Calculations on rhombohedral Nb6ZrCl18 (R-3) with r2SCAN+rVV10 yield a Nb quadrupolar coupling constant C_Q (absolute value) of 12.0 MHz and a highest nuclear quadrupole resonance frequency of niobium of 2.00 MHz. With r2SCAN+rVV10, we obtain for triclinic C12H12N2 (P-1) a formation enthalpy of -0.03 eV per atom. With r2SCAN+rVV10, we obtain for orthorhombic HfBa2Se3S (Immm) an E_above_hull of 24 meV per atom, a cohesive energy of 5.32 eV per atom, a volumetric mass density of 5.78 g/cc and a formation enthalpy with spin-orbit coupling of -2.126 eV per atom. Calculations on trigonal Pr2CaS3 (P-3m1) (in the unit cell of CaLu2S3) with GGA-PBEsol yield a mean density of states in a window of roughly ±0.2 eV centred on E_F of 2.019 states/eV per atom, an electron spin polarization in an energy window around E_F of 84.80 % and a maximum atom-resolved spin moment of 1.930 μB. With r2SCAN+U, we obtain for rhombohedral CoFe3Sb2P6O24 (R3) a bulk modulus B of 56 GPa. With r²SCAN, we obtain for Y_Ag in α′-InAg3 (Pm-3m) (substitution level 1/24) (remark: doubtful) a substitutional energy of -0.77 eV. With r²SCAN, we obtain for orthorhombic AlAu3Cu4 (Immm) a shear modulus of 45 GPa and an elastic modulus (E) of 123 GPa. With r2SCAN+U, we obtain for monoclinic VO2 (P21/c) a shear modulus of 92.1 GPa, an elastic modulus (E) of 239 GPa, a Poisson's ratio of 0.30, a volumetric mass density of 4.46 g/cc, an inverse volume compressibility of 196 GPa and a universal anisotropy index A^U of 0.19. When VO2 (C4 (rutile type), P42/mnm) is measured, the density is 4.65 g/cm³. When VO2 (monoclinic M1, P21/c) is measured, the bulk modulus is 194 GPa (single crystal, 300 K, single-crystal XRD equation of state). Calculations on tetragonal WBaO4 with r²SCAN yield a volumetric mass density of 6.33 g/cc, an E_compound − E_competing phases of -91 meV per atom and a cohesive energy of 6.44 eV per atom. Measurements on it find a density of 6.4 g/cm³ (tetragonal). Calculations on dhcp Al (P63/mmc) with r²SCAN yield an Al 3p orbital occupancy per atom of 2.1 and a normalized first moment of the occupied Al 3p projected density of states about E_F of -4.52 eV. With r2SCAN with spin–orbit coupling, we obtain for Th2Re2Si2C (C2/m) (remark: The undoped crystal's own electrons and holes change the coefficient by 10 μV/K or more up to 10²¹ per cm³ at 300 K, up to 10²¹ at 600 K and up to 10²¹ at 900 K, and the second set's often at heavier doping and lower temperature too. Those values, of which some even have their sign reversed, hang on the overlap, and on giving electrons and holes the same relaxation time. r2SCAN can close a real gap. HSE06 gives these bands no gap) an intrinsic Seebeck coefficient at room temperature of -9 μV/K, an intrinsic Seebeck coefficient at 600 K of -9 μV/K and an intrinsic Seebeck coefficient at 900 K of -7 μV/K. With DFT-LDA, we obtain for Hf2VS6 (R-3) (remark: doubtful) a mean density of states in a window of roughly ±0.2 eV centred on E_F of 0.513 states/eV per atom. Calculations on a slab model of the (110) surface of WTa3 (around 9 Å in thickness) with TASK yield a work function of 4.61 eV. Calculations on hexagonal AlPt2Ca (P63/mmc) with r²SCAN yield a λ_dip (reflectance) of 520 nm and a dip reflectivity R_dip of 45 %. With r2SCAN+rVV10, we obtain for amorphous Ti26.6Nb4.7Pb2O66.8 (remark: a learned potential made the glass) a specific mass of 4.45 g/cc. Calculations on cubic SnCuPtSc (F-43m) with HSE yield a computed bandgap of 0.00 eV. Calculations on electrons in ZrCoP (Pnma) with r2SCAN with spin–orbit coupling (remark: The undoped crystal's own electrons and holes change the coefficient by 10 μV/K or more up to 10²⁰ per cm³ at 300 K, up to 10²¹ at 600 K and up to 10²¹ at 900 K, and the second set's often at heavier doping and lower temperature too. Those values hang on the overlap, and on giving electrons and holes the same relaxation time. r2SCAN can close a real gap. HSE06 gives these bands no gap) yield a S (900 K, doping 1e+18 cm⁻³) of -29 μV/K, a S (900 K, doping 1e+19 cm⁻³) of -30 μV/K, a S (900 K, doping 1e+20 cm⁻³) of -33 μV/K and a S (900 K, doping 1e+21 cm⁻³) of -60 μV/K. Calculations on a neutral O vacancy in Ti5O(AsO4)6 (R-3) with HSE yield a change in total supercell magnetisation on introducing a vacancy of 0.00 μB. Calculations on Na2Ti6O13 (C2/m) (at 300 K) with r²SCAN yield a frequency at 50% cumulative lattice thermal conductivity of 169 cm^-1 and a frequency at 90% cumulative lattice thermal conductivity of 462 cm^-1. Calculations on monoclinic Y2C3N6 (C2/m) with SevenNet-l3i5 (machine-learned potential) yield an average volume per atom of 13.1 Å³ per atom. Calculations on monoclinic Rh2ScLi3O6 (C2/m) with r²SCAN yield a formation enthalpy of -2.03 eV per atom. Calculations on Au3AgZn4 (R-3m) (at 5 GPa) with MACE-MPA-0 (machine-learned potential) yield a min. optical phonon freq. at Γ (imag. as negative) of 45.24 cm^-1. Calculations on rhombohedral Zn4MgSe2Te3 (R3m) (ε_[1-100] = +1%, uniaxial) with r²SCAN yield a computed bandgap of 1.11 eV. Calculations on Ac3Cu2RuO9 (C2/m) with r2SCAN+U yield an average volume per atom of 12.8 Å³ per atom.